Reported measurements

| composition | unit cell volume [Å³], lab-measured |
|---|---|
| WCl6 (α, R-3, hexagonal axes, 21 atoms per cell) | 538.5 |
| Gd2Mo5O18 (Pbcn, 100 atoms per cell, 296 K, diffraction) | 1698 |
| Hg2Cl2 (tetragonal, I4/mmm, 8 atoms per cell) | 218.7 |
| OsS2 (Pa-3, Z = 4, diffraction) | 177.4 |
| CoHgSb2H18C6S5N4 (P-1, 74 atoms per cell, 296 K, diffraction) | 878 |
| H8C2SeN4O4 (P-1, Z = 2, 293 K, diffraction) | 374.8 |
| YWB4 (Pbam, Z = 4, single crystal, single-crystal X-ray diffraction) | 253.4 |
| CeNiIn (P-62m, Z = 3) | 195.4 |